Calculations on the (010) surface of aragonite-type lanthanum borate (film 5.1 angstroms in thickness) with PBEsol yield an E_vac − E_CBM of 2.66 eV. Calculations on the (110) surface of thortveitite-type Mg2As2O7 (C2/m) (10.2 Å film) with r2SCAN yield an E_vac − E_CBM of 3.87 eV. With revPBE+D3(BJ), we obtain for a two-dimensional crystal of GaS (gallium(II) sulfide) (2L, parallel, top-layer S over bottom-layer Ga) an E_vac − E_CBM of 3.61 eV. With PBE0@PBE, we obtain for the (001) surface of LaSbO4 (lanthanum orthoantimonate) (Pbcn) (film 7.7 angstroms in thickness) an E_vac − E_CBM of 3.32 eV. With LDA, we obtain for a two-dimensional crystal of Sb6Se2Te7 (C2/m) (number of layers: 1) an E_vac − E_CBM of 4.65 eV. Calculations on the (110) surface of InN (F-43m) (10.6 Å film) with PBEsol yield an E_vac − E_CBM of 4.84 eV. In the lab, InN (P63mc) shows a surface electron affinity of 5.8 eV (approximate value). Calculations on a two-dimensional crystal of MoSe2 (molybdenum diselenide) (180°-twisted bilayer, Se-on-Mo stacking) with HSE06 yield an E_vac − E_CBM of 3.83 eV. With r2SCAN+rVV10, we obtain for a two-dimensional crystal of GeSb2Se4 (remark: doubtful) an E_vac − E_CBM of 4.72 eV. Calculations on the (11-20) surface of GaAlN2 (R3m) (film 9.4 angstroms in thickness) with PBEsol yield an E_vac − E_CBM of 3.70 eV. With HSE06, we obtain for the (100) surface of ferroelectric sodium nitrite (film 8.9 angstroms in thickness) an E_vac − E_CBM of 2.47 eV. With LDA, we obtain for the (110) surface of chalcopyrite cadmium germanium arsenide (I-42d) (film 4.2 angstroms in thickness) an E_vac − E_CBM of 4.39 eV. With PBE, we obtain for the (110) surface of NaCl (sodium chloride) (film 4.0 angstroms in thickness) an E_vac − E_CBM of 2.10 eV. As measured, NaCl (Fm-3m) has a surface electron affinity of 0.5 eV. With PBE, we obtain for the (110) surface of zinc-blende SiGe (hydrogen-terminated film, 6.0 Å thick) an E_vac − E_CBM of 3.19 eV. Calculations on a two-dimensional crystal of InSe (indium monoselenide) (180°-twisted bilayer, Se-on-In stacking) with LDA yield an E_vac − E_CBM of 4.70 eV. Calculations on a sheet of α-SnO (P4/nmm) (3 layers) with rev-vdW-DF2 yield an E_vac − E_CBM of 3.82 eV. As measured, SnO (P4/nmm) has a surface electron affinity of 3.8 eV (printed film about 4 nm thick, UPS). Calculations on a slab model of the (11-20) surface of InGaSb2 (t ≈ 9 Å, outermost Sb atoms replaced with As) with revTPSS yield an E_vac − E_CBM of 3.84 eV. Calculations on the (10-10) surface of AlN (aluminum nitride) (film 5.4 angstroms in thickness) with HSE06@PBE yield an E_vac − E_CBM of 2.73 eV. When AlN (wurtzite, P63mc) is measured, the surface electron affinity is 1.9 eV (298 K). Calculations on a sheet of Sn4SO3 with HSE06 (remark: doubtful) yield an E_vac − E_CBM of 3.15 eV. With PBEsol, we obtain for a two-dimensional crystal of SnPtTeSSe2 (remark: doubtful) an E_vac − E_CBM of 4.44 eV. Calculations on a two-dimensional crystal of InS (indium monosulfide) (double layer, 180° relative rotation, S facing a hollow of the other layer) with PBE0@PBE yield an E_vac − E_CBM of 4.16 eV. With PBEsol, we obtain for the (10-10) surface of AgRhO2 (P63/mmc) (film 5.3 angstroms in thickness) an E_vac − E_CBM of 4.61 eV. Calculations on the (100) surface of FeAlF5 (Immm) (film 9.0 angstroms in thickness) with PBE yield an E_vac − E_CBM of 4.51 eV. Calculations on the (11-20) surface of AlBAsSb (R3m) (7.8 Å film) with PBE yield an E_vac − E_CBM of 4.33 eV. Calculations on the (001) surface of Li4PH (I41/a) (film 9.0 angstroms in thickness) with r2SCAN yield an E_vac − E_CBM of 1.66 eV. With TPSS, we obtain for the (100) surface of BAl2As2Sb (Imm2) (film 3.9 angstroms in thickness) an E_vac − E_CBM of 3.74 eV. With r2SCAN, we obtain for a two-dimensional crystal of PbSb2Te4 an E_vac − E_CBM of 4.14 eV. With LDA, we obtain for a two-dimensional crystal of GeSe (germanium selenide) an E_vac − E_CBM of 3.56 eV. With PBE+D3(BJ), we obtain for a sheet of HfSSe (C2/m) (3 layers) an E_vac − E_CBM of 5.19 eV. With LDA, we obtain for a sheet of Bi3SbTe6 (Cm) (2 layers) an E_vac − E_CBM of 4.65 eV. With PBE, we obtain for the (110) surface of zinc-blende CdS (F-43m) (6.3 Å film) an E_vac − E_CBM of 4.15 eV. Measurements on CdS (P63mc) find a surface electron affinity of 4.8 eV (single crystal, photoemission). With PBEsol, we obtain for the (100) surface of cotunnite (PbCl2) (Pnma) (11.3 Å film) an E_vac − E_CBM of 2.92 eV. Calculations on a two-dimensional crystal of SnBiSbS4 with r2SCAN (remark: doubtful) yield an E_vac − E_CBM of 5.18 eV.